Simulation summary

With r²SCAN shifted to the HSE06 gap, we obtain for Ba3MgRu2O9 (P-3m1) a long-wavelength refractive index of 2.47, an electronic dielectric constant of 6.12, a n(589 nm) of 2.74, a birefringence in the long-wavelength limit of 0.024, a birefringence at 589 nm of 0.061 and a direct-transition absorption onset at α = 1 × 10⁴ cm⁻¹ of 2.81 eV. Calculations on YNb3(PO4)6 (R3) with r²SCAN shifted to the HSE06 gap yield a long-wavelength refractive index of 1.77, an electronic dielectric constant of 3.12, a n(589 nm) of 1.81, a birefringence in the long-wavelength limit of 0.014, a birefringence at 589 nm of 0.016 and an Abbe number of 24. Calculations on Eu6Mg7H26 (C2/m) with r²SCAN shifted to the HSE06 gap yield a long-wavelength refractive index of 2.17, an electronic dielectric constant of 4.71, a n(589 nm) of 2.51, a birefringence in the long-wavelength limit of 0.014, a birefringence at 589 nm of 0.061 and a direct-transition absorption onset at α = 1 × 10⁴ cm⁻¹ of 2.22 eV. Calculations on C7H9AuCl2N (C2/m) with r²SCAN+rVV10 shifted to the HSE06 gap yield a long-wavelength refractive index of 1.89, an electronic dielectric constant of 3.58, a n(589 nm) of 1.96, a birefringence in the long-wavelength limit of 0.345, a birefringence at 589 nm of 0.412 and a direct-transition absorption onset at α = 1 × 10⁴ cm⁻¹ of 2.81 eV. Calculations on YBe3As3 (R-3) with r²SCAN shifted to the HSE06 gap yield a long-wavelength refractive index of 3.33, an electronic dielectric constant of 11.1, a n(589 nm) of 4.34, a birefringence in the long-wavelength limit of 0.328, a birefringence at 589 nm of 0.743 and a direct-transition absorption onset at α = 1 × 10⁴ cm⁻¹ of 1.64 eV. With r²SCAN+rVV10 shifted to the HSE06 gap, we obtain for BaSeF (C2/m) a long-wavelength refractive index of 2.02, an electronic dielectric constant of 4.07, a n(589 nm) of 2.08, a birefringence in the long-wavelength limit of 0.233, a birefringence at 589 nm of 0.261 and an Abbe number of 20. With r²SCAN+rVV10 shifted to the HSE06 gap, we obtain for Ba4TiAs4 (P4_2/nmc) a long-wavelength refractive index of 2.95, an electronic dielectric constant of 8.69, a n(589 nm) of 3.80, a birefringence in the long-wavelength limit of 0.101, a birefringence at 589 nm of 0.485 and a direct-transition absorption onset at α = 1 × 10⁴ cm⁻¹ of 1.35 eV. With r²SCAN shifted to the HSE06 gap, we obtain for Cu3TeS3Br (R3m) a long-wavelength refractive index of 2.86, an electronic dielectric constant of 8.18, a n(589 nm) of 3.45, a birefringence in the long-wavelength limit of 0.199, a birefringence at 589 nm of 0.469 and a direct-transition absorption onset at α = 1 × 10⁴ cm⁻¹ of 2.00 eV. Calculations on C3H3Br2Cu2N3 (P6_3mc) with r²SCAN+rVV10 shifted to the HSE06 gap yield a long-wavelength refractive index of 2.10, an electronic dielectric constant of 4.42, a n(589 nm) of 2.45, a birefringence in the long-wavelength limit of 0.072, a birefringence at 589 nm of 0.129 and a direct-transition absorption onset at α = 1 × 10⁴ cm⁻¹ of 2.01 eV. With r²SCAN shifted to the HSE06 gap, we obtain for Cd2OS (Pnma) a long-wavelength refractive index of 2.42, an electronic dielectric constant of 5.86, a n(589 nm) of 2.59, a birefringence in the long-wavelength limit of 0.070, a birefringence at 589 nm of 0.221 and a direct-transition absorption onset at α = 1 × 10⁴ cm⁻¹ of 1.42 eV. With r²SCAN shifted to the HSE06 gap, we obtain for Zr2NiPtSn2 (Pm) a long-wavelength refractive index of 4.17, an electronic dielectric constant of 17.4, a n(589 nm) of 5.09, a birefringence in the long-wavelength limit of 0.034, a birefringence at 589 nm of 0.130 and a direct-transition absorption onset at α = 1 × 10⁴ cm⁻¹ of 1.39 eV. In experiments on CdSO4·H2O (P21/c), the refractive index is 1.624 (powder, at 589 nm, middle principal value, grain immersion in white light). With r²SCAN shifted to the HSE06 gap, we obtain for CdSO4·H2O (P21/c) a long-wavelength refractive index of 1.63, an electronic dielectric constant of 2.66, a n(589 nm) of 1.65, a birefringence in the long-wavelength limit of 0.048, a birefringence at 589 nm of 0.049 and an Abbe number of 72. With r²SCAN shifted to the HSE06 gap, we obtain for YAuSe2 (Ima2) a long-wavelength refractive index of 3.31, an electronic dielectric constant of 11.0, a n(589 nm) of 4.08, a birefringence in the long-wavelength limit of 0.486, a birefringence at 589 nm of 0.914 and a direct-transition absorption onset at α = 1 × 10⁴ cm⁻¹ of 1.66 eV. With r²SCAN shifted to the HSE06 gap + SOC, we obtain for AgPbBiF6 (P-31c) a long-wavelength refractive index of 1.73, an electronic dielectric constant of 2.99, a n(589 nm) of 1.77, a birefringence in the long-wavelength limit of 0.034, a birefringence at 589 nm of 0.036 and an Abbe number of 27. Calculations on Sn6TaOF15 (Cc) with r²SCAN shifted to the HSE06 gap yield a long-wavelength refractive index of 1.74, an electronic dielectric constant of 3.03, a n(589 nm) of 1.78, a birefringence in the long-wavelength limit of 0.076, a birefringence at 589 nm of 0.088 and an Abbe number of 26. Calculations on Ag3WO3F3 (R3) with r²SCAN shifted to the HSE06 gap yield a long-wavelength refractive index of 1.98, an electronic dielectric constant of 3.91, a n(589 nm) of 2.03, a birefringence in the long-wavelength limit of 0.166, a birefringence at 589 nm of 0.194 and an Abbe number of 23. With r²SCAN+U shifted to the HSE06 gap, we obtain for Pb2Mn2CrO9 (P-1) a long-wavelength refractive index of 2.42, an electronic dielectric constant of 5.88, a n(589 nm) of 2.59, a birefringence in the long-wavelength limit of 0.106, a birefringence at 589 nm of 0.128 and an Abbe number of 9.7. With r²SCAN shifted to the HSE06 gap, we obtain for TlCuGaF6 (C2) a long-wavelength refractive index of 1.51, an electronic dielectric constant of 2.29, a n(589 nm) of 1.53, a birefringence in the long-wavelength limit of 0.032, a birefringence at 589 nm of 0.035 and an Abbe number of 55. With r²SCAN+rVV10 shifted to the HSE06 gap, we obtain for C20H12CuN2O4 (P2_1/c) a long-wavelength refractive index of 1.76, an electronic dielectric constant of 3.10, a n(589 nm) of 1.81, a birefringence in the long-wavelength limit of 0.288, a birefringence at 589 nm of 0.316 and an Abbe number of 21. With r²SCAN+rVV10 shifted to the HSE06 gap, we obtain for RaTe2 (C2/c) a long-wavelength refractive index of 3.18, an electronic dielectric constant of 10.1, a birefringence in the long-wavelength limit of 1.889, a birefringence at 589 nm of 0.509 and a direct-transition absorption onset at α = 1 × 10⁴ cm⁻¹ of 1.29 eV. With r²SCAN+rVV10 shifted to the HSE06 gap, we obtain for CsPuHBr6 (P1) a long-wavelength refractive index of 1.86, an electronic dielectric constant of 3.46, a n(589 nm) of 2.11, a birefringence in the long-wavelength limit of 0.143, a birefringence at 589 nm of 0.348 and a direct-transition absorption onset at α = 1 × 10⁴ cm⁻¹ of 2.10 eV. When NaBe4SbO7 (P63mc) is measured, the refractive index is 1.77 (swedenborgite, single crystal, at 589 nm, along c). Calculations on NaBe4SbO7 (P63mc) with r²SCAN shifted to the HSE06 gap yield a long-wavelength refractive index of 1.72, an electronic dielectric constant of 2.97, a n(589 nm) of 1.74, a birefringence in the long-wavelength limit of 0.001, a birefringence at 589 nm of 0.001 and an Abbe number of 69. In the lab, BP (F-43m) shows a refractive index of 3 (at 632.8 nm, 298 K, Brewster angle). In the lab, BP (zinc-blende, F-43m) shows an electronic permittivity of 8.2. With r²SCAN shifted to the HSE06 gap, we obtain for BP (R-3m) a long-wavelength refractive index of 2.95, an electronic dielectric constant of 8.68, a n(589 nm) of 3.10, a birefringence in the long-wavelength limit of 0.104, a birefringence at 589 nm of 0.128 and a direct-transition absorption onset at α = 1 × 10⁴ cm⁻¹ of 3.50 eV. With r²SCAN shifted to the HSE06 gap, we obtain for SnAs2O4 (P2_1/c) a long-wavelength refractive index of 2.04, an electronic dielectric constant of 4.18, a n(589 nm) of 2.12, a birefringence in the long-wavelength limit of 0.061, a birefringence at 589 nm of 0.075 and an Abbe number of 19. With r²SCAN shifted to the HSE06 gap, we obtain for weberite-type Dy3TaO7 (C222_1) a long-wavelength refractive index of 1.99, an electronic dielectric constant of 3.98, a n(589 nm) of 2.03, a birefringence in the long-wavelength limit of 0.054, a birefringence at 589 nm of 0.059 and an Abbe number of 41. Calculations on Cs3Mo2O6F3 (P6_3/mmc) with r²SCAN shifted to the HSE06 gap yield a long-wavelength refractive index of 1.77, an electronic dielectric constant of 3.13, a n(589 nm) of 1.80, a birefringence in the long-wavelength limit of 0.198, a birefringence at 589 nm of 0.219 and an Abbe number of 35. Calculations on Ca5PbBr12 (C2/m) with r²SCAN shifted to the HSE06 gap + SOC yield a long-wavelength refractive index of 1.86, an electronic dielectric constant of 3.47, a n(589 nm) of 1.92, a birefringence in the long-wavelength limit of 0.050, a birefringence at 589 nm of 0.056 and an Abbe number of 23. Calculations on Li4CrVTe2O12 (P1) with r²SCAN shifted to the HSE06 gap yield a long-wavelength refractive index of 2.23, an electronic dielectric constant of 4.97, a n(589 nm) of 2.49, a birefringence in the long-wavelength limit of 0.081, a birefringence at 589 nm of 0.236 and a direct-transition absorption onset at α = 1 × 10⁴ cm⁻¹ of 2.01 eV. Calculations on C8H10N4Se2 (C2/c) with r²SCAN+rVV10 shifted to the HSE06 gap yield a long-wavelength refractive index of 1.90, an electronic dielectric constant of 3.62, a n(589 nm) of 1.99, a birefringence in the long-wavelength limit of 0.115, a birefringence at 589 nm of 0.203 and an Abbe number of 11. Calculations on HgZnGeS4 (I-4) with r²SCAN shifted to the HSE06 gap yield a long-wavelength refractive index of 2.49, an electronic dielectric constant of 6.20, a n(589 nm) of 2.69, a birefringence in the long-wavelength limit of 0.005, a birefringence at 589 nm of 0.032 and a direct-transition absorption onset at α = 1 × 10⁴ cm⁻¹ of 2.47 eV. Calculations on Rb2AgCrCl6 (Fm-3m) with r²SCAN+U+rVV10 shifted to the HSE06 gap yield a long-wavelength refractive index of 1.94, an electronic dielectric constant of 3.77, a n(589 nm) of 2.05, an Abbe number of 8.6, a direct-transition absorption onset at α = 1 × 10⁴ cm⁻¹ of 2.96 eV and a calculated absorption onset energy minus bandgap of 0.00 eV. Calculations on BiCu5S4 (Pmmn) with r²SCAN shifted to the HSE06 gap + SOC yield a long-wavelength refractive index of 4.47, an electronic dielectric constant of 19.9, a n(589 nm) of 3.15, a birefringence in the long-wavelength limit of 0.577, a birefringence at 589 nm of 0.641 and a direct-transition absorption onset at α = 1 × 10⁴ cm⁻¹ of 0.66 eV.